Computed values

RbKHgSe in F-43m by r2SCAN => r2SCAN band gap without spin-orbit coupling 2.37 eV
La2WO6 in P2/c by r2SCAN => r2SCAN band gap without spin-orbit coupling 3.64 eV
C14H19NO2 in P2_1 by r2SCAN => r2SCAN band gap without spin-orbit coupling 3.64 eV
Tl2ZnGeTe4 in I-42m by r2SCAN => r2SCAN band gap without spin-orbit coupling 0.49 eV
SrTe in P63/mmc by r2SCAN => r2SCAN band gap without spin-orbit coupling 2.27 eV [lab value: SrTe (Fm-3m): smallest direct gap 3.6 eV (optical spectroscopy)]
SiH4Se in Amm2 by r2SCAN => r2SCAN band gap without spin-orbit coupling 3.48 eV
LiCdBO3 in P-1 by r2SCAN => r2SCAN band gap without spin-orbit coupling 3.10 eV
Bi3AsS3 in P2_1/m by r2SCAN => r2SCAN band gap without spin-orbit coupling 0.56 eV
C22H16N2O14 in P-1 by r2SCAN => r2SCAN band gap without spin-orbit coupling 3.00 eV
NaVF6 in C2/m by r2SCAN => r2SCAN band gap without spin-orbit coupling 3.63 eV
Ca4PNBr2 in P2/m by r2SCAN => r2SCAN band gap without spin-orbit coupling 1.70 eV
C20H30N2O6P2 in P-1 by r2SCAN => r2SCAN band gap without spin-orbit coupling 3.63 eV